First-principles data

compound & symmetry & system & method & remark & result & measured \\
\hline
ZnSr2SbP & Cmc21 & - & r2SCAN and r2SCAN+rVV10 & - & largest Pockels coefficient 1.26 pm/V; largest n3r 34.7 pm/V; largest n3r over the permittivity along the field 2.16 pm/V & - \\
Nb3B4 & Immm & neutral Nb monovacancy, site 2a at 0 0 0, Nb-rich & r²SCAN & - & formation energy 3.34 eV & - \\
Co2La2Si & C2/c & - & r²SCAN & - & resistivity times mean free path along worst axis 82.5 ×10⁻¹⁶ Ω m² & - \\
Os4PuP12 & Im-3 & - & r²SCAN & - & volume 15.5 Å³ per atom & - \\
chalcopyrite AlGaN2 & - & - & r²SCAN & signs depend on the cell's orientation & second-harmonic coefficient (d14) 2.35 pm/V & - \\
K2SnCl4·H2O & Pnma & - & r²SCAN & - & energy above hull 0.0 meV/atom; cohesive energy 3.34 eV/atom; density 2.60 g/cm³; formation energy with spin-orbit coupling -1.571 eV/atom & - \\
Rh4Ir(110) & I4/m & 4.2 Å film & r2SCAN+D3(BJ)-ATM & - & density of states within about 0.2 eV of the Fermi level 2.071 states/eV per atom & - \\
Cu2Mg9Y & I41/amd & - & r²SCAN & - & mean Bader basin volume (Y) 23.3 Å³; mean Bader basin volume (Mg) 11.6 Å³; mean Bader basin volume (Cu) 53.0 Å³ & - \\
Mg2ZnO3 & Cc & - & r²SCAN & - & formation energy -2.43 eV per atom & - \\
Zn4Cu2Rh & Cmmm & - & r²SCAN & - & interband ε2 (3 eV) 7.6; interband ε2 (5 eV) 6.2 & - \\
FeMnZr6 & Amm2 & - & r²SCAN & - & site moments (Mn) 3.41 μB; site moments (Fe) 1.77 μB & - \\
Cu4NaAs2 & R-3m & - & r²SCAN & - & interband ε2 (3 eV) 13; interband ε2 (5 eV) 7.2 & - \\
PtSi on CdTe(110) & - & - & r²SCAN & - & interface energy 0.814 J/m² & - \\
Sc3FeRu4 & P4/mmm & - & r²SCAN & - & formation energy -0.38 eV per atom & - \\
ZrNiCuIn & F-43m & - & MGGAC & - & density of states within about 0.2 eV of the Fermi level 0.404 states/eV per atom; mean Fermi velocity 4.044 10⁵ m/s & - \\
Ba2AsP & Cm & at 300 K & r2SCAN+rVV10 & - & frequency below which heat is carried (50%) 43 cm-1; frequency below which heat is carried (90%) 100 cm-1 & - \\
I4/mcm Hf2Si (211)/F-43m BP (110) & - & - & r2SCAN+rVV10 & this method failed a lab check: work of separation & work of separation 3.33 J/m² & - \\
SnNi6La12 & Im-3 & - & r²SCAN & - & volume 28.2 Å³ per atom & - \\
Pt9CoTi2 & P4/mmm & - & r²SCAN & - & states at the Fermi level per eV per atom of its element (Ti 3d) 0.27; states at the Fermi level per eV per atom of its element (Co 3d) 0.27; states at the Fermi level per eV per atom of its element (Pt 5d) 0.62 & - \\
L12 Al3Dy & - & - & r²SCAN & - & mean Bader basin volume (Dy) 17.0 Å³; mean Bader basin volume (Al) 19.6 Å³ & - \\
AgPt2Ni & R-3m & - & r²SCAN & - & mean Bader basin volume (Ni) 10.4 Å³; mean Bader basin volume (Pt) 16.9 Å³; mean Bader basin volume (Ag) 14.9 Å³ & - \\
ScTlS2 & P63/mmc & electrons as charge carriers & r2SCAN + SOC & The undoped crystal's own electrons and holes change the coefficient by 10 μV/K or more up to 10¹⁸ per cm³ at 900 K, and the second set's often at heavier doping and lower temperature too. Those values hang on the gap, and on giving electrons and holes the same relaxation time. r2SCAN usually makes a gap too narrow. HSE06 gives these bands a gap of 1.27 eV & Seebeck coefficient at 900 K (doping 1e+18 per cm³) -405 μV/K; Seebeck coefficient at 900 K (doping 1e+19 per cm³) -575 μV/K; Seebeck coefficient at 900 K (doping 1e+20 per cm³) -384 μV/K; Seebeck coefficient at 900 K (doping 1e+21 per cm³) -190 μV/K & - \\
Al5Ir & I4/mcm & - & r2SCAN+rVV10 & - & density of states within about 0.4 eV of the Fermi level 0.267 states/eV per atom & - \\
In2SiPo & I-42d & - & HSE06+D3 & - & calculated band gap 0.53 eV & - \\
Sc2CF2 & P-3m1 & - & r2SCAN+rVV10 shifted to the HSE06 gap & - & refractive index at long wavelengths 2.55; electronic permittivity 6.50; refractive index at 589 nm 2.99; birefringence at long wavelengths 0.340; birefringence at 589 nm 0.734; onset of direct absorption at 1 per μm 2.38 eV & - \\
Ga2AuBaGe & I-4m2 & - & r²SCAN & - & width of hyperbolic range 0.00 eV; mean interband ε2 from 800 to 2500 nm 56 & - \\
MoCaO4 & F-43m & - & HSE & - & calculated least direct gap 6.05 eV & MoCaO4 (tetragonal scheelite, I41/a): band gap 3.79 eV (powder, UV-vis diffuse reflectance) \\
Mo2ZnO7 & P21 & - & r2SCAN + SOC & - & valence spin splitting 0.00 meV; conduction spin splitting 30 meV & - \\
NiCo3Si8 & Pm-3m & +1.5% biaxial strain in the (110) plane & PET-OMAD-S (machine-learned potential) & - & volume 12.8 Å³ per atom & - \\
C4H12CuN2O4 & P21/c & - & r2SCAN+rVV10 & - & field gradient Vzz (N) -4.14 ×10²¹ V/m²; field gradient's asymmetry (N) 0.19; quadrupole coupling size (N) 2.04 MHz; highest NQR line (N) 1.63 MHz; field gradient Vzz (Cu) 5.81 ×10²¹ V/m²; field gradient's asymmetry (Cu) 0.70 & - \\
Sn3Mn2O8 & C2/m & - & r2SCAN+U & - & hole mass (along b) 0.93 m_e; hole mass (along a) 4.1 m_e & - \\
2D heterostructure MoTeSe/ZrSSe & - & - & r2SCAN+rVV10 with HSE06 band edges & this method failed a lab check: barrier for holes & hole barrier from the lower sheet into the upper -0.504 eV & - \\